Computed values

Compound; Space group; System; Theory; Remark; Mean atomic volume [Å³/atom]; experiment
B4 Ni1 Sc1; I4/mmm; -; r2SCAN; -; 9.3; B4 Ni1 Sc1 (Pbam): volume = 8.84 Å³/atom (diffraction)
Cu1 Si3; Pmma; -; r2SCAN; -; 17.5; -
Rh2 Ta3 V3; R32; -; r2SCAN; -; 15.2; -
Cu2 Ge1 S1 Te3 Zn1; Amm2; -; PET-OMat-S (machine-learned potential); -; 25.6; -
LaCu3Cr4O12; Im-3; -; r²SCAN+U; -; 9.8; -
Al3 Ge1 N1; Pm-3m; at 12 GPa; r²SCAN+SOC; -; 12.5; -
skutterudite cobalt triarsenide; -; -; optB88-vdW; -; 17.7; volume = 17.26 Å³/atom (diffraction)
Al3 Au2 Ba3; Cmcm; -; r2SCAN; -; 29.7; -
IBr; Cmcm; -; PBEsol+D3; doubtful: it relaxed to a cell whose proportions differ from the given one's by over 8%; 31.6; -
MgAl2O4 spinel; Fd-3m; on the r2SCAN structure; AFQMC; in a supercell of 14 atoms, carried to the infinite crystal by the RPA; 9.5; volume = 9.87 Å³/atom (diffraction)
In3AlAs2Sb2; Cmm2; -0.5% uniaxial strain along [010]; PBEsol; -; 29.8; -
NaYIn2Br6; R3; -; r²SCAN+rVV10; -; 33.2; -